ZnTh2HfP2N8 (#5)
functional: GGA-PBEsol
net magnetic moment: 0.0 μB per atom

zinc-blende SiGe (F-43m), +1.2% biaxial strain in the (110) plane
functional: GW (G0W0 from PBE)
calculated smallest direct gap: 1.820 eV

Na4ScO2F3 (#166)
functional: diffusion Monte Carlo on cohesion (with LDA's fixed nodes)
cohesive energy by diffusion Monte Carlo: 4.66 eV per atom

HfSi2 (#70)
functional: r²SCAN
density of states within about 0.2 eV of the Fermi level: 0.279 states/eV per atom
Drude plasma energy (mean over directions): 5.932 eV
resistivity times mean free path, ρλ (mean over directions): 12.43 10⁻¹⁶ Ω m²
lab value: HfSi2 (Cmcm): plasma energy = 1.5 eV (Drude parameters from optical data collated by Nava et al.)

NbTiCN (P3m1)
functional: WC
density of states within about 0.2 eV of the Fermi level: 0.448 states/eV per atom
mean Fermi velocity: 3.278 10⁵ m/s

Lu2MgRu (#123)
functional: r²SCAN
density: 8.78 g/cm³
energy above competing phases: -16 meV/atom
cohesive energy: 4.54 eV/atom
states at Fermi level: 0.43 per eV per atom

K3BCl6 (#12)
functional: HSE
calculated least direct gap: 4.20 eV

Ni3O4 (#12)
functional: r²SCAN
largest atomic moment: 1.43 μB
magnetisation: 0.00 T
size of the spin polarisation at Fermi level: 0.0 %
lead of parallel spins over the best other order: -53.8 meV per magnetic atom

InO (#139)
functional: HSE
net magnetic moment: 0.0 μB per atom

AgGaSiTe4 (#82)
functional: HSE
calculated least direct gap: 2.25 eV

WIr3 (Pm-3m)
functional: GGA-PBE
formation energy: -0.3 eV per atom

clausthalite (PbSe)
functional: GGA-PBEsol
lattice constant a: 6.101 Å
density: 8.371 g/cm³
mean distance to the nearest neighbour: 3.050 Å
mean distance from Se to its 6 nearest neighbours: 3.050 Å
lab value: a = 6.12 Å (cubic, 298 K), density = 8.15 g/cm³ (cubic)

monoclinic WO2
functional: r²SCAN
density: 10.77 g/cm³
energy above competing phases: 7 meV/atom
cohesive energy: 6.64 eV/atom
states at Fermi level: 0.13 per eV per atom
lab value: density = 10.82 g/cm³ (δ, theoretical (X-ray) density), cohesive energy = 6.71 eV per atom (heats of formation)

CeAl4 (I4/mmm)
functional: r²SCAN
density: 4.00 g/cm³
energy above competing phases: 29 meV/atom
cohesive energy: 4.01 eV/atom
states at Fermi level: 0.74 per eV per atom
lab value: density = 4.253 g/cm³ (tetragonal, X-ray density)

ordered Zr0.5Ti0.5I2 (#31)
functional: r2SCAN+rVV10
largest atomic moment: 1.26 μB
magnetisation: 0.00 T
lead of parallel spins over the best other order: -128.6 meV per magnetic atom

SiHCl3 (#173)
functional: r2SCAN+rVV10
volume: 25 Å³ per atom

TlHgAuTe2 (#62)
functional: r2SCAN+rVV10
shear modulus: 12 GPa
Young's modulus: 33 GPa

Na2HgSnS4 (I-4)
functional: r2SCAN+rVV10
density: 3.92 g/cm³
energy above competing phases: 63 meV/atom
cohesive energy: 3.13 eV/atom

Li11Cu7Sb2 (#164)
functional: r²SCAN
formation energy: -0.3 eV per atom

cubic BaF2 (#225), uniaxial [001] strain of +2.4%
functional: GGA-PBEsol
density: 4.931 g/cm³
mean distance to the nearest neighbour: 2.677 Å
shortest distance from F to its first shell of neighbours: 2.677 Å
longest distance from F to its first shell of neighbours: 2.677 Å
mean transverse strain: -0.756 %
lab value: unstrained BaF2 (cubic, Fm-3m): density = 4.83 g/cm³ (298 K)

TiGeSiO6 (#24)
functional: HSE
volume: 13 Å³ per atom

Li3AlP2 (Ibam)
functional: r2SCAN with spin-orbit coupling
split-off energy of the valence edge in r2SCAN: 0.052 eV
spin splitting at the valence edge in r2SCAN: 0.000 meV
Rashba coefficient of the valence edge in r2SCAN: 0.00 eV Å
spin splitting at the conduction edge in r2SCAN: 0.000 meV
Rashba coefficient of the conduction edge in r2SCAN: 0.00 eV Å

Ba(BF4)2 (C2/m)
functional: HSE
calculated least direct gap: 10.77 eV

Mg2(CO3)I2 (#150)
functional: r²SCAN
highest vibration at Γ, without the longitudinal shift: 1485 cm⁻¹
strongest Raman line between 120 and 400 cm⁻¹: 196 cm⁻¹
scattering efficiency of the strongest Raman line between 120 and 400 cm⁻¹: 29.6 10⁻⁹ per cm and steradian
scattering efficiency of all the Raman lines between 120 and 400 cm⁻¹, longitudinal ones aside: 55.3 10⁻⁹ per cm and steradian
share of the strongest Raman line between 120 and 400 cm⁻¹ in the spectrum's area: 11 %